First-principles data

Compound	Symmetry	System	Method	Result	measured
Sr5In3	Fmmm	Zr substituting for Sr (8-fold site), 1 in 20	r²SCAN	cell parameter a 12.32 angstrom; lattice parameter b 12.38 angstrom; c lattice constant 16.20 angstrom; avg. dopant–NN distance (8 neighbors) 3.426 angstrom; ΔV/V (per-atom volumes) -2.955 %	-
beta-zirconium(IV) molybdate	-	ε_[010] = -2.4%, uniaxial	r²SCAN	cell parameter a 11.62 angstrom; lattice parameter b 7.729 angstrom; c lattice constant 7.483 angstrom; crystallographic density D_x 4.803 g cm⁻³; mean distance to the closest neighbouring atom 1.827 angstrom; shortest Mo–neighbor distance in the first coordination shell 1.684 angstrom	ZrMo2O8 (C2/c): a = 11.433, b = 7.935, c = 7.46 Å (single crystal, single-crystal diffraction, on the paper's own axes); unstrained ZrMo2O8 (monoclinic, C2/c): density 4.771 g/cm³ (powder, X-ray density, X-ray diffraction)
theta-Al2Cu	#140	antimony substitutional on aluminum, 25% Sb substitution	r²SCAN	cell parameter a 6.150 angstrom; c lattice constant 5.076 angstrom; avg. dopant–NN distance (15 neighbors) 3.023 angstrom; ΔV/V (per-atom volumes) 11.13 %	-
Mo12PtGe3	#47	gallium substitutional on germanium (site 2 of 2), 1 of 6 replaced	r²SCAN	cell parameter a 4.943 angstrom; lattice parameter b 4.955 angstrom; c lattice constant 9.900 angstrom; avg. dopant–NN distance (12 neighbors) 2.761 angstrom; ΔV/V (per-atom volumes) 0.027 %	-
xenotime thulium orthophosphate	-	-	vdW-DF-cx	cell parameter a 6.808 angstrom; c lattice constant 5.960 angstrom	a = 6.822, c = 5.98 Å (zircon, powder XRD)
Tl2Hg3Te4	#15	-	vdW-DF3-opt2	cell parameter a 12.724 angstrom; lattice parameter b 7.509 angstrom; c lattice constant 13.779 angstrom; crystallographic angle β 118.02 degrees	-
InGa5N5As	#8	tin substitutional on gallium (site 2 of 5), 1 of 15 replaced	r²SCAN	cell parameter a 12.66 angstrom; lattice parameter b 3.408 angstrom; c lattice constant 8.079 angstrom; avg. dopant–NN distance (3 neighbors) 2.172 angstrom; ΔV/V (per-atom volumes) 2.064 %	-
CsCeCuS3	#63	-	HSE	cell parameter a 4.045 angstrom; lattice parameter b 15.39 angstrom; c lattice constant 10.37 angstrom	a = 4.024, b = 15.154, c = 10.353 Å (single crystal, 173 K, single-crystal X-ray diffraction, on the paper's own axes)